Table 4. Electron affinity of some elements
Element	EA (eV)
Sc	0.18
Li	0.62
Ni	1.16
Pd	0.56